Q: What does LDA give for hexagonal YSi2 (uniaxially strained by +1.2% along [1-100])?
A: The mean atomic volume is 18.1 Å3/atom.
Experimentally, unstrained YSi2 (P6/mmm) has a volume of 17.53 Å³/atom (diffraction).

Q: What does TASK give for a neutral Ge-on-Se antisite (site 1 of 4) in KLaGeSe4 (space group P21) (28-atom cell)?
A: The total spin magnetic moment of the cell is 2 Bohr magnetons and the maximum local spin moment is 0.672 Bohr magnetons.

Task: estimate the r²SCAN+rVV10 with HSE06 band edges result for a N_{Se} center in BiSe2 (space group C2/m) (Wyck. 4i, x/a = 0.42, y/b = 0, z/c = 0.04).
Answer: ZPL energy for electron capture by the 0 charge state 0.50 eV, Franck–Condon shift for electron capture at charge 0 0.52 eV, average phonon energy ⟨ħω⟩ for electron trapping at a defect of charge 0 33 meV, Huang–Rhys factor (lower bound) for electron capture in the 0 charge state 15.8 and configuration-coordinate crossing-point barrier for electron capture by the 0 charge state 0.00 eV

Q: What does r²SCAN+rVV10 give for F-43m ZnTe(110) on Pnma GeS(100)?
A: The work of separation W_sep is 0.25 J/m^2, the shortest film–substrate distance is 3.52 Å and the dipole potential step across the interface is -0.06 eV.

Task: estimate the r²SCAN result for SrTi(BO3)2 (space group R-3) (300 K).
Answer: cubic anharmonicity of the forces at classical thermal amplitudes as a percentage of the harmonic term 14, 100 × τ_4ph⁻¹/τ_total⁻¹ for heat-carrying modes 8 and percentage of κ_lat carried by phonon coherences 7

Q: What does r²SCAN give for RbMnPuO6 (space group P312)?
A: The m_e* (DOS) is 9.4 m₀, the effective density of states in the conduction band at 300 K is 7.2e+20 cm⁻³, the ΔE to next CB (same spin) is 0.00 eV, the separation between the spin-up and spin-down conduction band minima is 0.28 eV, the hole mass is 4.8 m₀ and the valence-band density-of-states effective mass is 4.6 m₀.

Task: estimate the r²SCAN result for CuCdGaS3 (space group Cm).
Answer: m_e* (DOS) 0.15 m₀, effective density of states in the conduction band at 300 K 1.4e+18 cm⁻³, energy separation to the next conduction band 1.82 eV, hole mass 0.80 m₀, valence-band density-of-states effective mass 2.6 m₀ and hole effective density of states (Nv) at 300 K 1.1e+20 cm⁻³

Task: estimate the DD-RSH-CAM result for H on O's site in cubic Sc2O3 (space group Ia-3).
Answer: PL FWHM (300 K, hole capture, initial charge 0) 0.69 eV

Task: estimate the r²SCAN result for Zr5Fe4Zn (space group P4/mmm).
Answer: intensity reflection coefficient at 450 nm 53 %, intensity reflection coefficient at 550 nm 52 %, intensity reflection coefficient at 633 nm 53 % and intensity reflection coefficient at 650 nm 54 %

Task: estimate the r²SCAN result for Ti3VC3 (space group Cmcm).
Answer: shortest V–C distance 1.96 Å and shortest Ti–C distance 2.08 Å

Q: What does r²SCAN+U give for Li4Cr3Sn5O16 (space group Cm)?
A: The average atomic basin volume of lithium from Bader analysis is 3.1 Å^3, the average atomic basin volume of chromium from Bader analysis is 8.1 Å^3, the average atomic basin volume of tin from Bader analysis is 10.6 Å^3 and the average atomic basin volume of oxygen from Bader analysis is 14.1 Å^3.

Task: estimate the r²SCAN result for SrCa4Pd (space group Immm).
Answer: n(Pd 4d) per atom summed over filled states 9.7 and normalized first moment of the occupied Pd 4d projected density of states about E_F -3.04 eV

Q: What does r²SCAN give for La3Th2Ti2N8 (space group I4/mmm)?
A: The shear modulus of elasticity is 74 GPa and the Young's modulus E is 191 GPa.

Task: estimate the r²SCAN result for Sc2Pt3Cu3 (space group Pmmm).
Answer: theoretical energy gap 0.00 eV

Q: What does r²SCAN give for VMoPt4 (space group Pmmm)?
A: The orbital-resolved DOS at E_F for V 3d (eV⁻¹ per V atom) is 0.71, the orbital-resolved DOS at E_F for Mo 4d (eV⁻¹ per Mo atom) is 0.87 and the orbital-resolved DOS at E_F for Pt 5d (eV⁻¹ per Pt atom) is 0.28.

Q: What does r²SCAN+U give for RbCe2Br7 (space group Cmmm)?
A: The average atomic basin volume of rubidium from Bader analysis is 33.6 Å^3, the average atomic basin volume of cerium from Bader analysis is 20.6 Å^3 and the average atomic basin volume of bromine from Bader analysis is 41.3 Å^3.

Task: estimate the HSE06 + spin-orbit coupling result for electrons in the conduction band of Ca2ZnMoO6 (space group P21/c).
Answer: maximum power factor per unit relaxation time (PF/τ) at 300 K 9.2 ×10¹⁰ W/(m K² s), maximum power factor per unit relaxation time (PF/τ) at 600 K 16 ×10¹⁰ W/(m K² s) and maximum power factor per unit relaxation time (PF/τ) at 900 K 17 ×10¹⁰ W/(m K² s)

Task: estimate the HSE06 result for holes in NdCuW2O8 (space group P-1).
Answer: thermoelectric power at 600 K and a carrier density of 1e+18 cm⁻³ 738 μV/K, thermoelectric power at 600 K and a carrier density of 1e+19 cm⁻³ 540 μV/K, thermoelectric power at 600 K and a carrier density of 1e+20 cm⁻³ 342 μV/K and thermoelectric power at 600 K and a carrier density of 1e+21 cm⁻³ 151 μV/K

Task: estimate the MACE-MPA-0 (machine-learned potential) result for RbKAuAs (space group P21/m).
Answer: min. optical phonon freq. at Γ (imag. as negative) 35.80 cm⁻¹

Task: estimate the r²SCAN result for Ca2PF (space group Pmmn).
Answer: rms vibrational amplitude of calcium along a single axis at T = 298 K 0.092 Å, rms vibrational amplitude of phosphorus along a single axis at T = 298 K 0.090 Å and rms vibrational amplitude of fluorine along a single axis at T = 298 K 0.105 Å

Task: estimate the HSE06 result for Zr6WPt (space group I4/mmm) (pressure: 1.5 GPa).
Answer: theoretical energy gap 0.00 eV

Q: What does HSE06 give for B2 BaTe?
A: The theoretical energy gap is 1.48 eV.

Q: What does r²SCAN give for LaCr3Sn (space group P21/m)?
A: The mean atomic volume is 21.1 Å3/atom.

Q: What does r²SCAN+rVV10 give for wurtzite-derived Zn2PN3?
A: The net magnetic moment μ is 0.00 μ_B/atom.